First-principles data

1. CdSeTeZn (R3m): optB88-vdW formation energy from the elements -0.55 eV per atom
2. YScGaN3 (yttrium scandium gallium nitride) (P3m1): DFT (PBEsol) calculated energy band gap 0.72 eV
3. Sc2GaC2 (scandium gallium carbide) (I4/mmm): DFT (r2SCAN) calculated energy band gap 0.00 eV
4. Ge3O7Rb2 (R-3): hybrid DFT (HSE06) calculated lowest direct bandgap 4.88 eV, density ρ 5.01 g/cm^3
5. BeCN2 (R3m): DFT (r2SCAN) optical permittivity ε_opt 4.11, lowest zone-centre optical mode frequency 168 cm^-1, wavenumber of the highest vibrational mode at the Brillouin zone center with TO–LO splitting 1574 cm^-1, mean wavenumber of the polar vibrational modes 494 cm^-1
6. Ta-Cu-Al compound Ta2CuAl (P4/mmm): DFT (PBEsol) V/N 15.4 A^3/atom
7. RbTlSe (rubidium thallium selenide) (C2/m): hybrid DFT (HSE06) calculated energy band gap 1.80 eV
8. KPt2P2 (potassium platinum phosphide) (I4/mmm): DFT (r2SCAN) density ρ 7.48 g/cm^3, E_coh 4.34 eV per atom, DOS(E_F) 0.40 per eV per atom
9. LiZr2Te3 (lithium zirconium telluride) (R3m): DFT (r2SCAN) density ρ 6.41 g/cm^3, E_coh 4.37 eV per atom, DOS(E_F) 0.568 per eV per atom
10. CsMnN2 (cesium manganese nitride) (Fd-3m): r²SCAN+rVV10 density ρ 5.54 g/cm^3, energy relative to competing phases 56 meV atom⁻¹, E_coh 3.87 eV per atom, DOS(E_F) 0.44 per eV per atom
11. Be4MoN2O3 (Pmn2_1): DFT (r2SCAN) V/N 7.9 A^3/atom
12. Li3Sb3SnTe7 (R3): DFT (r2SCAN) m*_e along the lightest axis 0.16 m_e, electron effective mass in the heaviest direction 0.29 m_e, electron DOS mass 1.90 m_e, energy separation to the next conduction band at the CBM 0.26 eV, closest approach in energy of the next band to the lowest conduction band in the vicinity of the CBM 0.10 eV, effective hole mass m_h* along the direction of smallest mass 0.19 m_e
13. BBiO3 (Pna2_1): DFT (r2SCAN) formation energy from the elements -1.95 eV per atom
14. Ni-Zn compound NiZn3 (P4/mmm), on the lattice of NiCu3: DFT (PBEsol) mean distance to the closest neighbouring atom 2.437 Å, Zn-site bond length averaged over the 12 nearest neighbours 2.518 Å
15. VOsB4 (vanadium osmium boride) (P6_3/mmc): DFT (r2SCAN) magnetization M 0.00 Bohr magnetons per atom
16. CrSbTe (P2_13): r²SCAN+rVV10 calculated energy band gap 0.61 eV
17. Al3As4Sb (P-43m): PET-MAD-S 1.6 (machine-learned potential) softest optical mode frequency at q = 0 (negative if unstable) 29.47 cm^-1
18. EuSe2 (europium selenide) (Fddd): the Hubbard-I limit (on PBEsol, with multiplets scaled to measurement) f-ion oxidation state (Hubbard-I) 2
19. RbLaS2 (rubidium lanthanum sulfide) (R-3m): hybrid DFT (HSE06) calculated lowest direct bandgap 3.74 eV
20. Pd-Cd-Al compound Pd4CdAl3 (Im-3m), wavelength: 633, thickness: 10: DFT (PBEsol) minimum principal-axis plasma energy ħω_p,min 7.41 eV, spectral reflectance at 633 nm 73 %, localized surface plasmon resonance quality factor −ε_1/ε_2 at 633 nm 1.99, CIELAB lightness 73, a* (CIE 1976 L*a*b*) 21, CIE 1976 colour parameter b* 24
21. Rb3Au7 (Cmmm): DFT (PBEsol) V/N 26.8 A^3/atom [observed: volume 26.86 Å³/atom (diffraction)]
22. BaBr3Ca2I3 (P2_1/m): DFT (PBE) V/N 57.9 A^3/atom
23. BaCu8As4 (barium copper arsenide) (I4/m): r²SCAN+rVV10 transport spin polarization (negative if minority spins dominate) 0.0 %, RMS Fermi velocity v_F,rms 4.66 10⁵ m/s, lowest plasma frequency ω_p along any direction 2.42 eV, ρλ product 22.7 10⁻¹⁶ Ω m², ρλ figure of merit along the optimum axis 12.4 10⁻¹⁶ Ω m², ρλ along the worst axis 38.8 10⁻¹⁶ Ω m²
24. Ba9NiCu2Si15 (P-62m): DFT (r2SCAN) magnetization M 0.00 Bohr magnetons per atom